First-principles data

Calculations on wurtzite-stannite CdCu2GeS4 (space group Pmn21) (with r2SCAN cell and atomic positions) with CAM-B3LYP yield a computed band-gap energy of 4.4 eV. In experiments on it, the band gap is 2.05 eV (orthorhombic wurtzite-like, quoted from earlier experiment).
Calculations on AlCo4Fe2Ge (space group P4/mmm) (transition: Curie) with r2SCAN linear response yield a mean-field T_C from linear-response exchange parameters of 2082 K, a Curie-Weiss temperature from linear response of 1725 K, a spin-wave bandwidth (linear response) of 1049 meV and a spin-wave stiffness D from linear response of 684 meV Å².
With DFT (r2SCAN), we obtain for Ir2Si3 (space group P-4c2) an E_form of -0.4 eV per atom.
With DFT (r2SCAN), we obtain for BiO3Sr (space group R3) an ε_∞ (isotropic average) of 4.510, an isotropically averaged refractive index n(λ → ∞) of 2.124 and a n_e − n_o of 0.017.